In the lab, Y2Si2O7 (C2/m) shows a = 6.875, b = 8.97, c = 4.721 Å (powder diffraction, on the paper's own axes) and a density of 4.05 g/cm³ (keiviite, monoclinic, thortveitite group). With DFT-PBEsol, we obtain for thortveitite-type yttrium disilicate a lattice constant a of 6.854 angstrom, a unit-cell parameter b of 8.966 angstrom, a lattice parameter c of 4.740 angstrom, a ρ of 4.030 g/cc, a mean nearest-neighbour distance of 1.746 angstrom and a lattice parameter β (conventional cell) of 101.8 degrees. With DFT-r2SCAN, we obtain for the (100) surface of tetragonal strontium magnesium molybdate a valence band maximum below the vacuum level of 5.8 eV. With r2SCAN+rVV10, we obtain for Ga2Al2Ge4TeSe3 (R3m) a ρ of 4.69 g/cc, an E_compound − E_competing phases of 31 meV per atom and a cohesion energy of 3.83 eV atom⁻¹. With r2SCAN+rVV10, we obtain for TaAlSi38C40 (Pmm2) a net spin moment of 0.0 μB per atom. Calculations on HfSc2C2 (R-3m) with DFT-r2SCAN yield a worst-axis resistivity scaling figure of merit ρ0 × λ of 135 ×10⁻¹⁶ Ω m². With r2SCAN with spin–orbit coupling, we obtain for positive charge carriers (holes) in BiAgSr2 (Fm-3m) (remark: The undoped crystal's own electrons and holes change the coefficient by 10 μV/K or more up to 10¹⁹ per cm³ at 300 K, up to 10²⁰ at 600 K and up to 10²⁰ at 900 K, and the second set's often at heavier doping and lower temperature too. Those values, of which some even have their sign reversed, hang on the gap, and on giving electrons and holes the same relaxation time. r2SCAN usually makes a gap too narrow. HSE06 gives these bands a gap of 0.04 eV) a maximum PF/τ at room temperature with a Seebeck coefficient of at least 100 μV/K in magnitude of 9.3 ×10¹⁰ W/(m K² s) and a maximum PF/τ at 600 K with a Seebeck coefficient of at least 100 μV/K in magnitude of 46 ×10¹⁰ W/(m K² s). With DFT-r2SCAN, we obtain for ordered Hg0.2Cd0.8O (I4/m) a mean Bader atomic volume of mercury of 17.3 Å³, a mean Bader atomic volume of cadmium of 13.9 Å³ and a mean Bader atomic volume of oxygen of 12.0 Å³. With DFT-HSE06, we obtain for ordered TiSe1.5S0.5 (P-3m1) a theoretical Eg of 0.0 eV. With r2SCAN+rVV10, we obtain for inverse perovskite InSc3C a rigidity modulus of 91 GPa and an elastic modulus of 213 GPa. Calculations on Ce4N2Te3 (C2/m) with r2SCAN+rVV10 yield a first-neighbor distance r(Ce–N) of 2.19 angstrom and a first-neighbor distance r(Ce–Te) of 3.12 angstrom. With DFT-r2SCAN, we obtain for RhPd2Pt2 (C2/m) a density of states within about 0.2 eV of the Fermi energy of 1.788 states/eV per atom. With r2SCAN with spin–orbit coupling, we obtain for TiCuAgTe3 (C2/m) (remark: The undoped crystal's own electrons and holes change the coefficient by 10 μV/K or more up to 10¹⁹ per cm³ at 300 K, up to 10²⁰ at 600 K and up to 10²⁰ at 900 K, and the second set's often at heavier doping and lower temperature too. Those values hang on the gap, and on giving electrons and holes the same relaxation time. r2SCAN usually makes a gap too narrow. HSE06 gives these bands a gap of 0.46 eV) an intrinsic electrical conductivity divided by the relaxation time at room temperature of 0.51 ×10¹⁸ per Ω m s, an intrinsic electrical conductivity divided by the relaxation time at 600 K of 3.2 ×10¹⁸ per Ω m s and an intrinsic electrical conductivity divided by the relaxation time at 900 K of 6.8 ×10¹⁸ per Ω m s. Calculations on Mg3NiPt12 (P4/mmm) with DFT-r2SCAN yield a net spin moment of 0.0 μB per atom. Calculations on MgRb3H5 (I4/mcm) with DFT-HSE06 yield an ion-clamped dielectric constant of 2.71, a n of 1.65, a birefringence of 0.009, a below-bandgap Fresnel reflectance of 0.060 and an electronic polarizability of 16.6 Å³ per formula unit. Calculations on an Al vacancy (V_Al) in corundum (alumina) with DFT-HSE06 (remark: v_Al can rearrange into a lower defect) yield a net spin moment at charge -1 of 2 μB, a net spin moment at charge -2 of 1 μB and a net spin moment at charge -3 of 0 μB. With DFT-r2SCAN, we obtain for Ir3ScB2 (P6/mmm) a net spin moment of 0.0 μB per atom. With rigid-ion Morse (force field), we obtain for triclinic CaGe2O5 (+1% biaxial strain in the (100) plane) a lowest optical phonon frequency at Γ (imaginary shown as negative) of 81.52 1/cm. With DFT-r2SCAN, we obtain for In3KC2 (Pmmm) a theoretical Eg of 0.0 eV. Calculations on C6H11NO2 (P-1) with r2SCAN+rVV10 yield a main component Vzz of the EFG tensor at N of 2.71 ×10²¹ V/m², a ηQ(N) of 0.23, a magnitude of e²qQ/h at the N site of 1.34 MHz and a N NQR frequency ν_NQR (highest line) of 1.08 MHz. Calculations on a neutral La interstitial (La_i) in Al4Au3La2Ge (P-4m2) (30-atom cell, from the pure elements) with DFT-HSE06 (remark: doubtful: it includes the strain energy of another functional's geometry) yield a defect formation energy of 3.4 eV. Calculations on MnCeAsO (P4/nmm) (at 300 K) with DFT-r2SCAN yield a κ_lat (a axis) of 10 W m⁻¹ K⁻¹, a κL,b of 10 W m⁻¹ K⁻¹ and a c-axis lattice thermal conductivity of 3.8 W m⁻¹ K⁻¹. Calculations on Tl2Mn(SO4)2·6H2O (P2_1/c) with r2SCAN+U+rVV10 yield an rms displacement of H along the a axis at 298 K of 0.201 angstrom, a u_rms(H) along b at 298 K of 0.206 angstrom, a √⟨u_c²⟩ of H at 298 K of 0.199 angstrom, an rms displacement of S along the a axis at 298 K of 0.152 angstrom, a u_rms(S) along b at 298 K of 0.141 angstrom and a √⟨u_c²⟩ of S at 298 K of 0.134 angstrom. Calculations on gallium(III) selenide (I4_1md) with r2SCAN+rVV10 and r2SCAN yield a maximum thickness-shear electromechanical coupling coefficient k² of 0.4 %, a largest effective e31 of a substrate-clamped film of 0.10 C/m2 and a maximum energy harvesting figure of merit of 0.17 GPa. With DFT-r2SCAN, we obtain for Zn4AuPdLa2 (Amm2) an unscreened Drude plasma energy of 3.79 eV, a lowest of the three principal unscreened plasma energies of 3.11 eV, an energy of the lowest plasmon mode of 12.29 eV, a plasmonic quality factor −ε1/ε2 at 633 nm of 0.06, a solar absorptance αs (opaque) of 39 % and a daylight transmittance of a 10 nm film of 22 %. With DFT-r2SCAN, we obtain for the (11-20) surface of wurtzite beryllium telluride a surface energy of 0.4 J/m². With DFT-r2SCAN, we obtain for Au5Sr7 (C2/m) an incompressibility of 30 GPa. With r2SCAN shifted to the HSE06 gap, we obtain for ZrPbSiO5 (C2/c) a direct-transition absorption onset at α = 1 × 10⁴ cm⁻¹ of 5.01 eV, a theoretical absorption onset energy minus bandgap of 0.34 eV, a direct-transition absorption onset at α = 10 × 10⁴ cm⁻¹ of 5.36 eV, an α_dir(589 nm) of 0.00 per μm and a η_max of an ideal 0.5 μm thick solar cell (direct transitions only) of 0.0 %. Calculations on Ca3Y3Ge4 (Amm2) with DFT-r2SCAN yield an intensity reflection coefficient at 450 nm of 45 %, an intensity reflection coefficient at 550 nm of 44 %, an intensity reflection coefficient at 633 nm of 43 % and an intensity reflection coefficient at 650 nm of 43 %. With r2SCAN+rVV10, we obtain for the (121) surface of HfBaSe3 (Pnma) a surface energy of 0.7 J/m². Calculations on NaH2SI (Pmma) with DFT-HSE06 yield a theoretical Eg^dir of 4.95 eV, a theoretical band-gap energy (incl. SOC) of 4.66 eV and a theoretical minimum direct band gap with spin-orbit coupling of 4.68 eV. Calculations on LaCo2GaN (Cmcm) with DFT-r2SCAN yield a mean Bader atomic volume of lanthanum of 19.3 Å³, a mean Bader atomic volume of cobalt of 13.6 Å³, a mean Bader atomic volume of gallium of 16.0 Å³ and a mean Bader atomic volume of nitrogen of 12.2 Å³. Calculations on Hf2Ni6Ge (P-3m1) with DFT-r2SCAN yield a width of the hyperbolic region of 0.00 eV and an average interband ε₂ between 800 and 2500 nm of 45.